First-principles data

Calculations on bcc V with GGA-PBEsol yield an a of 2.959 angstrom, a mass per unit volume of 6.528 g cm⁻³, an average nearest-neighbor distance of 2.563 angstrom, a shortest center-to-vertex distance in the V coordination polyhedron of 2.563 angstrom and a distance from V to its farthest first-shell neighbor of 2.563 angstrom. Experimentally, V (Im-3m) has a = 3.02 Å (cubic) and a density of 6100 kg/m³ (at STP). Calculations on MoO3 (P31m, No. 157) with r²SCAN+rVV10 yield an E_form of -2.07 eV atom⁻¹. Experimentally, MoO3 (Pnma) has a formation enthalpy of -755.3 kJ/mol (298 K). Calculations on beta′-MgAg with optB88-vdW yield an atomic volume of 18.2 Å^3/atom. When MgAg (Pm-3m) is measured, the volume is 18.00 Å³/atom (diffraction). Calculations on BaIn2Se4 (Pnma, No. 62) with r²SCAN+rVV10, averaged at 300 K yield an average effective mass of holes of 1.83 m_e. Calculations on NdRe4Si2 (Cmmm, No. 65) with r2SCAN meta-GGA (remark: 4f moments left out) yield a total magnetic moment per atom of 0.00 μ_B/atom. With r²SCAN+D4, averaged at 300 K, we obtain for W2MoSe4S2 (P3m1, No. 156) an average effective mass of holes of 0.75 m_e. Calculations on TlCuTiTe3 (P21/m, No. 11) with r2SCAN meta-GGA yield a total magnetic moment per atom of 0.00 μ_B/atom. With diffusion Monte Carlo on cohesion (with LDA's fixed nodes), we obtain for IO2 (P21/c) a DMC cohesive energy of 2.23 eV atom⁻¹. With GGA-PBEsol, we obtain for ordered Sc0.5In0.5N (P-4m2, No. 115) (biaxially strained by -0.5% in the (001) plane) an elastic tensor component C13 of 124.1 GPa, an elastic tensor component C33 of 173.2 GPa, an elastic tensor component C44 of 60.00 GPa, an elastic strain energy of 0.339 meV per atom, a mean in-plane normal stress in the tension-positive convention of -0.649 GPa and an isotropic Poisson ratio (VRH) of 0.362. Calculations on Mo3ReTe8 (Pmm2, No. 25) with GGA-PBE (remark: doubtful: it includes the strain energy of another functional's geometry) yield an E_form of -0.08 eV atom⁻¹. With r²SCAN+rVV10, we obtain for Mg2MnAl2N5 (C2, No. 5) a calculated energy gap of 1.12 eV. Calculations on Mo4O9 (P3m1) with r²SCAN+rVV10 yield a mass per unit volume of 4.29 g cm⁻³, a decomposition energy ΔEd (compound minus competing phases) of 247 meV per atom and a crystal binding energy relative to isolated atoms of 5.71 eV atom⁻¹. With GGA-PBE, we obtain for BaRu2Ge2(111) (Fddd, No. 70) a surface energy of 0.96 J/m². Calculations on InPS4 (I-4, No. 82) with PET-OMat-S+D3(BJ) (machine-learned potential) yield a bulk elastic modulus of 23 GPa. With VASP (PBEsol with hybrid band edges), we obtain for AlAs–GaAs alloy (45% GaAs) doped with Be to 10^19.65 cm⁻³ and grown at 700 °C at anion share 0.5 a log10 of the p-type carrier density in 1/cm³ of 18.94, a thermal ionisation energy of the acceptor of 0.0470 eV and a supersaturation (μ − μ_sat) of 0.0942 eV. With GGA-PBEsol, we obtain for rutile SnO2 (P42/mnm, No. 136) an elastic tensor component C33 of 402.0 GPa, an elastic tensor component C44 of 88.24 GPa and an isotropic Poisson ratio (VRH) of 0.301. Experimentally, it has a C33 of 449 GPa (single crystal, ultrasonic pulse superposition), a C44 of 103.7 GPa (single crystal) and a Poisson's ratio of 0.29 (298 K). With r2SCAN meta-GGA, we obtain for CsRb(OCN)2 (Pma2) a shear modulus of 9 GPa and an E-modulus of 24 GPa. With MS2, we obtain for GaAs(110) (t_film = 16.0 Å) (remark: doubtful: it includes the strain energy of another functional's geometry) a surface energy of 0.71 J/m². Experimentally, it has a surface energy of 0.73 J/m² (single crystal, (110) face, indentation bend fracture). With GGA-PBE, we obtain for NaLi5Sb2 (P3m1) an isotropic aggregate VP of 4.263 km s⁻¹, a transverse acoustic velocity vT in polycrystalline form of 2.611 km s⁻¹ and an elastic Debye temperature θD of 308.7 K. With GGA-PBEsol, we obtain for a substitutional aluminum dopant (Al_Ge) in Ge (P-3m1, No. 164) (1 in every 36 substituted) an energy of substitution of 0.24 eV. With r2SCAN meta-GGA, we obtain for YIr (P63/mmc, No. 194) an E_form of -0.38 eV atom⁻¹. Experimentally, YIr (phase not stated) has a formation enthalpy of -0.683 eV/atom (298 K, high temperature calorimetry). Calculations on Ga4Al4N7As (Cm, No. 8) with PET-OMat-S (machine-learned potential) yield a bulk elastic modulus of 148 GPa. With HSE06 hybrid DFT, we obtain for RbBaLaTi3O9 (Pmn21, No. 31) a calculated energy gap of 3.28 eV. With GGA-PBEsol, we obtain for body-centered cubic Rb (biaxially strained by -1.6% in the (001) plane) (remark: doubtful: the k-mesh, or the interpolation on it, may be too coarse) a phonon-induced electrical resistivity parallel to the basal plane at room temperature of 15.00 uOhm cm, a c-axis ρe-ph at room temperature of 13.88 uOhm cm, an e-ph coupling constant of 0.174 and an electron mean free path at room temperature of 18.00 nm. As measured, unstrained Rb (Im-3m) has a resistivity of 12.5 μΩ cm (DC). As measured, unstrained Rb (bcc, Im-3m) has a resistivity of 12.5 μΩ cm (293 K). With r²SCAN+rVV10, we obtain for K2BaSiTe4 (I-42m) an atomic volume of 35.8 Å^3/atom. Calculations on ThNI (R-3m, No. 166) with r²SCAN+D4 yield an atomic volume of 26.6 Å^3/atom. With GGA-PBE, we obtain for RhAl (P3m1) a mean density of states in a window of roughly ±0.2 eV centred on EF of 0.728 states/eV per atom and an average band velocity magnitude at EF of 4.571 10⁵ m/s. Calculations on Ni11P5 (P1, No. 1) with r2SCAN meta-GGA yield a transport spin polarization (negative if minority spins dominate) of 0.0 %, a minimum directional plasma frequency of 1.87 eV, a maximum directional plasma frequency ωp,max of 3.28 eV, a ρ0λ of 19.2 10⁻¹⁶ Ω m², a resistivity × electron MFP, best axis of 12.2 10⁻¹⁶ Ω m² and a product of bulk resistivity and mean free path along the least favourable axis of 33.5 10⁻¹⁶ Ω m². Calculations on CeTi2O6 (P-31m) with r2SCAN meta-GGA yield a mass per unit volume of 5.05 g cm⁻³, a decomposition energy ΔEd (compound minus competing phases) of 39 meV per atom and a crystal binding energy relative to isolated atoms of 6.79 eV atom⁻¹. Calculations on HfNiSi (F-43m, No. 216) with r2SCAN meta-GGA yield a lowest zone-center optical phonon frequency (negative if imaginary) of 245.1 1/cm. Calculations on Mn2O3(OH) (Pc, No. 7) with r²SCAN+U yield an atomic volume of 8.7 Å^3/atom. With r2SCAN meta-GGA, we obtain for Na3RhSi (P4/nmm, No. 129) a mean absorption cross section per unit volume of a small sphere in water at wavelengths from 700 to 1350 nm of 9.0 μm² per μm³ and a mean absorption cross section per unit volume of a small sphere in water at wavelengths from 400 to 700 nm of 48.8 μm² per μm³.